We ran r2SCAN on Sc2TiN2 [Immm] and found that its resistivity ρ at 300 K is 30.5 micro-ohm cm.

We ran PET-OMat-S (machine-learned potential) on Cu3Nb [P63/mmc] and found that its C11 is 156.3 GPa, its C12 is 167.2 GPa, its C13 is 109.5 GPa, its C33 is 253.3 GPa and its C44 is 64.28 GPa.

We ran r2SCAN on B2Fe2Tm [I4/mmm] and found that its net moment of the non-4f electrons is 3.26 μB per formula unit, its μ₀M (excl. 4f moments) is 0.68 T and its percent spin polarization at the Fermi level excluding 4f moments is 31.

When H at an interstitial site (H_i) in tristrontium tungstate [P21/c] is calculated with r2SCAN with HSE06 band edges (remark: further charges may be stable), the E(+/0) - E_VBM is 3.55 eV and the donor ionization energy (+/0) is 0.98 eV.

We ran r2SCAN+SOC on n-type carriers in F6MgSnZn [P312] and found that its Seebeck coefficient S at room temperature and doping concentration 1e+18 cm⁻³ is -436 μV K⁻¹, its Seebeck coefficient S at room temperature and doping concentration 1e+19 cm⁻³ is -242 μV K⁻¹, its Seebeck coefficient S at room temperature and doping concentration 1e+20 cm⁻³ is -85 μV K⁻¹ and its Seebeck coefficient S at room temperature and doping concentration 1e+21 cm⁻³ is -54 μV K⁻¹.

When SSnTe [P63mc] (+2% [1-100] uniaxial strain, lateral dimensions fixed) is calculated with rVV10, the lowest optical phonon frequency at Γ (imaginary shown as negative) is 23.00 cm^-1.

When digallium trisulfide [Imm2] is calculated with r2SCAN (remark: without LO-TO splitting), the top zone-centre optical mode is 405 cm^-1. As measured, Ga2S3 (Cc) has a highest zone-centre phonon of 411 cm⁻¹ (powder, infrared spectroscopy).

We ran r2SCAN on BaGe2IrPd [I-4m2] and found that its shear modulus μ is 29.6 GPa, its Young's modulus is 77.3 GPa, its Poisson's ratio (μ) is 0.31, its mass density is 8.74 g/cm³, its hydrostatic bulk modulus is 65.3 GPa and its universal anisotropy is 1.4.